{"formula": "Er2Rh3Si", "sg": "R-3m", "xc": "r2SCAN", "plasma frequency along the a axis [eV]": 3.5, "c-axis plasma frequency [eV]": 6.0}
{"formula": "1T-RhTe2", "sg": "P-3m1", "xc": "r2SCAN", "plasma frequency along the a axis [eV]": 5.4, "c-axis plasma frequency [eV]": 3.9}
{"formula": "La5Sb3Br", "sg": "P6_3/mcm", "xc": "r2SCAN", "ωp [eV]": 2.3, "square root of the mean-square Fermi velocity [×10⁶ m/s]": 0.32, "Allen–Dynes logarithmically averaged phonon energy [meV]": 11, "λ-weighted rms phonon frequency √⟨ω²⟩ [meV]": 11, "Eliashberg function moment 2∫ω α²F(ω) dω [meV²]": 46, "energy below which phonons contribute 50% of the EPC constant λ [meV]": 11}
{"formula": "Co3Al", "sg": "Fm-3m", "xc": "PBEsol", "Drude plasma energy ħω_p in the majority-spin channel [eV]": 5.3, "majority-spin density of states at the Fermi level [per eV per atom]": 0.21, "λep for majority-spin carriers": 0.20, "λtr (majority spin)": 0.22, "spin-resolved plasma frequency (minority channel) [eV]": 2.1, "minority-spin DOS at EF [per eV per atom]": 0.95}
{"formula": "YNiC", "sg": "P42/mmc", "xc": "r2SCAN", "ωp [eV]": 3.7, "square root of the mean-square Fermi velocity [×10⁶ m/s]": 0.46, "D(EF) including both spins [per eV per atom]": 0.37, "dimensionless electron–phonon coupling (EPC) strength λ": 0.12, "transport e-ph coupling strength (λtr)": 0.12, "phonon energy at which the cumulative transport electron-phonon coupling reaches half its total [meV]": 22}
{"formula": "Sc5Bi4Te", "sg": "I4/m", "xc": "r2SCAN", "ωp [eV]": 3.0, "square root of the mean-square Fermi velocity [×10⁶ m/s]": 0.56, "Allen–Dynes logarithmically averaged phonon energy [meV]": 16, "λ-weighted rms phonon frequency √⟨ω²⟩ [meV]": 19, "Eliashberg function moment 2∫ω α²F(ω) dω [meV²]": 59, "energy below which phonons contribute 50% of the EPC constant λ [meV]": 21}
{"formula": "Hf3In", "sg": "Pm-3m", "xc": "PBEsol with spin–orbit coupling", "ωp [eV]": 3.6, "square root of the mean-square Fermi velocity [×10⁶ m/s]": 0.39, "Allen–Dynes logarithmically averaged phonon energy [meV]": 12, "λ-weighted rms phonon frequency √⟨ω²⟩ [meV]": 13, "Eliashberg function moment 2∫ω α²F(ω) dω [meV²]": 61, "energy below which phonons contribute 50% of the EPC constant λ [meV]": 13}
{"formula": "Ti3Ir2Ga3", "sg": "P-62m", "xc": "r2SCAN", "ωp [eV]": 2.1, "square root of the mean-square Fermi velocity [×10⁶ m/s]": 0.33, "Allen–Dynes logarithmically averaged phonon energy [meV]": 17, "λ-weighted rms phonon frequency √⟨ω²⟩ [meV]": 20, "Eliashberg function moment 2∫ω α²F(ω) dω [meV²]": 130, "energy below which phonons contribute 50% of the EPC constant λ [meV]": 17}
{"formula": "YRu3B2", "sg": "P6/mmm", "xc": "r2SCAN", "ωp [eV]": 4.5, "square root of the mean-square Fermi velocity [×10⁶ m/s]": 0.42, "D(EF) including both spins [per eV per atom]": 0.58, "dimensionless electron–phonon coupling (EPC) strength λ": 0.66, "transport e-ph coupling strength (λtr)": 0.72, "phonon energy at which the cumulative transport electron-phonon coupling reaches half its total [meV]": 16, "experimental value": "electron–phonon coupling constant = 0.43 (polycrystal, by McMillan's formula, inverted McMillan formula)"}
{"formula": "YAlSi", "sg": "Cmcm", "xc": "r2SCAN", "ωp [eV]": 4.3, "square root of the mean-square Fermi velocity [×10⁶ m/s]": 0.71, "D(EF) including both spins [per eV per atom]": 0.28, "dimensionless electron–phonon coupling (EPC) strength λ": 0.27, "transport e-ph coupling strength (λtr)": 0.27, "phonon energy at which the cumulative transport electron-phonon coupling reaches half its total [meV]": 26}
{"formula": "Ta2Co", "sg": "I4/mcm", "xc": "r2SCAN", "plasma frequency along the a axis [eV]": 3.7, "c-axis plasma frequency [eV]": 3.6}
{"formula": "ruthenium monosilicide (RuSi)", "sg": "Immm", "xc": "r2SCAN", "ωp [eV]": 4.2, "square root of the mean-square Fermi velocity [×10⁶ m/s]": 0.49, "D(EF) including both spins [per eV per atom]": 0.36, "dimensionless electron–phonon coupling (EPC) strength λ": 0.30, "transport e-ph coupling strength (λtr)": 0.32, "phonon energy at which the cumulative transport electron-phonon coupling reaches half its total [meV]": 22}
{"formula": "Sc5SiS4", "sg": "I4/m", "xc": "r2SCAN", "plasma frequency along the a axis [eV]": 4.5, "c-axis plasma frequency [eV]": 5.3}
{"formula": "Ti3TaN4", "sg": "Pm-3m", "xc": "r2SCAN", "ωp [eV]": 8.6, "square root of the mean-square Fermi velocity [×10⁶ m/s]": 0.81, "D(EF) including both spins [per eV per atom]": 0.42, "dimensionless electron–phonon coupling (EPC) strength λ": 1.18, "transport e-ph coupling strength (λtr)": 1.72, "phonon energy at which the cumulative transport electron-phonon coupling reaches half its total [meV]": 21}
{"formula": "Sc4RhIr2", "sg": "R-3m", "xc": "r2SCAN", "ωp [eV]": 3.7, "square root of the mean-square Fermi velocity [×10⁶ m/s]": 0.41, "Allen–Dynes logarithmically averaged phonon energy [meV]": 16, "λ-weighted rms phonon frequency √⟨ω²⟩ [meV]": 21, "Eliashberg function moment 2∫ω α²F(ω) dω [meV²]": 120, "energy below which phonons contribute 50% of the EPC constant λ [meV]": 17}
{"formula": "MoSi2-type Ti2Pd", "xc": "r2SCAN", "plasma frequency along the a axis [eV]": 4.9, "c-axis plasma frequency [eV]": 4.0}
{"formula": "NbPd8", "sg": "I4/mmm", "xc": "r2SCAN", "plasma frequency along the a axis [eV]": 5.0, "c-axis plasma frequency [eV]": 4.5}
{"formula": "Rh3Tl2S2", "sg": "R-3m", "xc": "PBEsol with spin–orbit coupling", "plasma frequency along the a axis [eV]": 2.7, "c-axis plasma frequency [eV]": 3.1}
{"formula": "CaCoIrSi2", "sg": "I-4m2", "xc": "r2SCAN", "plasma frequency along the a axis [eV]": 3.9, "c-axis plasma frequency [eV]": 5.0}
{"formula": "Sc2BC2", "sg": "I4/mmm", "xc": "r2SCAN", "ωp [eV]": 3.9, "square root of the mean-square Fermi velocity [×10⁶ m/s]": 0.45, "Allen–Dynes logarithmically averaged phonon energy [meV]": 43, "λ-weighted rms phonon frequency √⟨ω²⟩ [meV]": 56, "Eliashberg function moment 2∫ω α²F(ω) dω [meV²]": 960, "energy below which phonons contribute 50% of the EPC constant λ [meV]": 40}
{"formula": "CaZnSi", "sg": "P6_3/mmc", "xc": "r2SCAN", "plasma frequency along the a axis [eV]": 1.6, "c-axis plasma frequency [eV]": 1.2}
{"formula": "YSc4Pd5", "sg": "P4/mmm", "xc": "r2SCAN", "ωp [eV]": 5.3, "square root of the mean-square Fermi velocity [×10⁶ m/s]": 0.62, "Allen–Dynes logarithmically averaged phonon energy [meV]": 11, "λ-weighted rms phonon frequency √⟨ω²⟩ [meV]": 15, "Eliashberg function moment 2∫ω α²F(ω) dω [meV²]": 68, "energy below which phonons contribute 50% of the EPC constant λ [meV]": 9.7}